Calculated properties

At the r²SCAN level, the O 1s core level of Zr3O2 (R-3c) (reference: IrO2, in space group 136) shows a binding energy relative to the Fermi level of 531.90 eV, a core-level shift of 1.90 eV, a ΔBE (initial-state contribution) of 1.34 eV and a screening contribution to ΔEB of 0.56 eV. At the r2SCAN + spin-orbit coupling level, monoclinic As1 S1 Se1 (C2/m) (remark: The undoped crystal's own electrons and holes change the coefficient by 10 μV/K or more up to 10¹⁹ per cm³ at 600 K and up to 10²⁰ at 900 K, and the second set's often at heavier doping and lower temperature too. Those values, of which some even have their sign reversed, hang on the gap, and on giving electrons and holes the same relaxation time. r2SCAN usually makes a gap too narrow. HSE06 gives these bands a gap of 0.69 eV) shows a 300 K undoped thermopower along the axis of third-highest σ of 554 μV/K, a 600 K undoped thermopower along the axis of third-highest σ of 225 μV/K and a 900 K undoped thermopower along the axis of third-highest σ of 194 μV/K. At the r²SCAN level, a substitutional Al impurity at the Sn site (site 1 of 5) in triclinic ordered Sn0.3125Ge0.3125Si0.375 (P1) (1 in 10) shows a theoretical energy gap between occupied and unoccupied states of 0.000 eV. According to r²SCAN, orthorhombic Ca4 Cu1 Ga3 (Pmm2) has an intensity reflection coefficient at 450 nm of 51 %, an intensity reflection coefficient at 550 nm of 55 %, an intensity reflection coefficient at 633 nm of 62 % and an intensity reflection coefficient at 650 nm of 63 %. At the r2SCAN with HSE06 band edges level, the N vacancy in trigonal ordered Ga0.5Al0.5N (P3m1) (site 1b at 1/3 2/3 0.87, in the growth that favours it most) shows a formation energy (charge +3, Fermi level at VBM) of -1.21 eV, a formation energy (charge +2, Fermi level at VBM) of -0.77 eV, a formation energy (charge +1, Fermi level at VBM) of -0.31 eV, a formation energy (charge 0, Fermi level at VBM) of 3.23 eV, a formation energy (charge -1, Fermi level at VBM) of 7.07 eV and a formation energy (charge -2, Fermi level at VBM) of 11.82 eV. According to r2SCAN+rVV10, a-Ge34Sb36Te30 (at.%) (remark: a learned potential made the glass) has a harmonic cV at 100 K of 0.182 J g⁻¹ K⁻¹, a harmonic cV at 150 K of 0.207 J g⁻¹ K⁻¹, a harmonic cV at 200 K of 0.217 J g⁻¹ K⁻¹, a harmonic cV at 250 K of 0.223 J g⁻¹ K⁻¹, a harmonic cV at 300 K of 0.226 J g⁻¹ K⁻¹ and a harmonic cV at 400 K of 0.229 J g⁻¹ K⁻¹. According to HSE, trigonal Cr1 Mo1 P2 (P-3m1) (1 + 1 superlattice) has a bulk modulus B0 of 228 GPa. At the r²SCAN level, tetragonal Al1 B2 Ir2 (I4/mmm) shows an optical absorption per unit volume of a small spherical particle in water between 400 and 700 nm of 13 μm²/μm³ and an optical absorption per unit volume of a small spherical particle in water between 700 and 1350 nm of 8.3 μm²/μm³. According to HSE, triclinic Cu4 O9 P2 (P-1) has a theoretical bandgap of 3.8 eV. According to r²SCAN, an IrRh/a-SiO2 stack (remark: a learned potential made the glass) has an effective workfunction Φ_eff of 4.704 eV, a Φm,vac (separated metal slab) of 4.844 eV and an unrelaxed W_sep of 0.594 J/m^2. At the r²SCAN level, cubic Ge1 Pd1 V6 (Pm-3) shows an unsigned quadrupole coupling constant (QCC) of Pd of 25.7 MHz, a position of the highest-frequency peak in the palladium NQR spectrum of 7.70 MHz, an electric field gradient Vzz at Ge of 0.75 ×10²¹ V/m², an electric field gradient asymmetry η at the germanium nucleus of 0.00, an unsigned quadrupole coupling constant (QCC) of Ge of 3.56 MHz and a position of the highest-frequency peak in the germanium NQR spectrum of 0.594 MHz. According to r2SCAN+rVV10, monoclinic Bi2 Ni2 S5 (C2/m) has a formation energy from the elements of -0.4 eV/atom. According to r2SCAN+U, tetragonal Cl5 Cs2 O1 U1 (I4mm) has an energy separation to the next valence band of the same spin of 1.16 eV and an energy separation between the spin-up and spin-down valence-band maxima of 1.07 eV. At the HSE level, a substitutional Pb impurity at the Al site in a-O63.64Zr18.18Al18.18 (remark: this method failed its lab check; a learned potential made the glass) shows a standard deviation over sites of the +1/0 transition level above the valence band edge of 0.37 eV, a standard deviation over sites of the 0/-1 transition level above the valence band edge of 0.39 eV and a standard deviation over sites of the +1/-1 transition level above the valence band edge of 0.29 eV. At the r²SCAN level, chalcopyrite copper aluminum diselenide shows a volume per atom of 22 Å³ per atom. As measured, it has a volume of 21.54 Å³/atom (diffraction). According to r2SCAN with hybrid band edges, the GaN/a-Nb0.8Al0.2O2.3 interface (remark: a learned potential made the glass; this method failed a lab check: barrier for electrons) has a conduction band offset ΔEc (positive if lower in GaN) of 0.887 eV. At the r²SCAN level, hexagonal Cu1 Ge3 Zr5 (P63/mcm) shows a CIE L* of 75, a CIE a* of -1, a CIE 1976 b* coordinate of 2 and a CIELAB chroma C* of 3. At the r2SCAN+rVV10 level, In2PaCl6 (P21/c) shows an electron effective mass along [100] of 20 mₑ and an effective mass of electrons along the crystallographic b axis of 28 mₑ. According to r²SCAN, monoclinic Ge2 Pd3 Y2 (C2/m) has a ρλ product along the least favorable axis of 39.0 ×10⁻¹⁶ Ω m². At the r²SCAN level, hexagonal Sc2 Zn6 Zr1 (P6/mmm) shows a volume magnetization μ0M of 0.071 T and a spin polarisation P(EF) of -2 %. At the r2SCAN with HSE06 band edges level, a substitutional Eu impurity at the K site in rhombohedral H12 K2 N6 Sn1 (R-3) (in equilibrium with the phases into which the crystal would decompose) (remark: further charges may be stable) shows an energy of defect formation with the Fermi level at the gap centre of -0.38 eV. According to r²SCAN, La6Ru3Te (P21/m) has an ωp of 1.82 eV, an rms Fermi velocity ⟨v_F²⟩^(1/2) of 2.85 ×10⁵ m/s, a λ × ρ0 of 45.0 ×10⁻¹⁶ Ω m², a minimum plasma energy ħω_p of 1.42 eV, a Drude plasma energy (maximum over directions) of 2.25 eV and a ρ0λ along the best axis of 31.6 ×10⁻¹⁶ Ω m². According to r²SCAN, monoclinic Bi5 Ca3 La1 Mn1 (C2/m) has a volume per atom of 32 Å³ per atom. At the r²SCAN level, tetragonal Mn1 Rh1 Sn4 (I422) shows a Mn 3d partial density of states at the Fermi level per eV per Mn atom of 0.43, a Rh 4d partial density of states at the Fermi level per eV per Rh atom of 0.39, a Sn 5s partial density of states at the Fermi level per eV per Sn atom of 0.073 and a Sn 5p partial density of states at the Fermi level per eV per Sn atom of 0.18. According to r²SCAN, Sr2Rh3IrSn4 (P-4m2) has a ρλ product along the least favorable axis of 54.4 ×10⁻¹⁶ Ω m². According to r²SCAN, the neutral Pb vacancy (site 2 of 3) in triclinic Mg1 Pb3 S3 Se1 (P1) (32-atom cell) has a mean outward NN displacement Δr around the defect of 0.093 Å and a max. displacement of host atoms of 0.159 Å. According to r²SCAN, monoclinic In2 K2 O6 Pb1 (C2/m) has an electric field gradient Vzz at In of 6.95 ×10²¹ V/m², an electric field gradient asymmetry η at the indium nucleus of 0.12, an unsigned quadrupole coupling constant (QCC) of In of 130 MHz and a position of the highest-frequency peak in the indium NQR spectrum of 21.6 MHz. According to r2SCAN+rVV10, triclinic C18H14N2O4S (P-1) has an electric field gradient Vzz at S of -20.9 ×10²¹ V/m², an electric field gradient asymmetry η at the sulfur nucleus of 0.92, an unsigned quadrupole coupling constant (QCC) of S of 35.2 MHz and a position of the highest-frequency peak in the sulfur NQR spectrum of 19.9 MHz. According to r²SCAN, MgSiO3 (Pna21) has a CBM effective mass of 0.44 mₑ. At the r²SCAN level, Ba2BN2F (Pnma) shows an electron polaron coupling constant α of 3.48, a polaronic binding energy of a conduction electron of 155 meV, an effective mass of the electron polaron of 2.1 mₑ, a Fröhlich coupling constant α for holes of 4.77, a hole polaron binding energy of 219 meV and an effective LO phonon energy ħω_LO of 42 meV. According to r²SCAN, monoclinic Er2 O11 Te4 (C2/c) has a Te–O nearest-neighbor distance of 1.84 Å and an Er–O nearest-neighbor distance of 2.22 Å. According to r²SCAN, Nb3VO8 (Pmmm) has an a of 3.013 Å, a b-axis length of 6.742 Å, a cell length c of 6.808 Å, a density of 5.496 g/cc and an average nearest-neighbor distance of 1.997 Å.